DFT results

With a hybrid's calculation of manganese's light (HSE06 ΔSCF on r2SCAN+U's structure, scaled to measurement), we obtain for Cl₉Cu₂H₄Li₂Mg₂P in P1 a Mn²⁺ photoluminescence (PL) energy of 1.96 eV. Calculations on Sr4Mg2WTeO12 in P-1 with a hybrid's calculation of manganese's light (HSE06 ΔSCF on r2SCAN+U's structure, scaled to measurement) (remark: relaxed in a mixed state, so perhaps too high) yield a Mn²⁺ photoluminescence (PL) energy of 1.51 eV.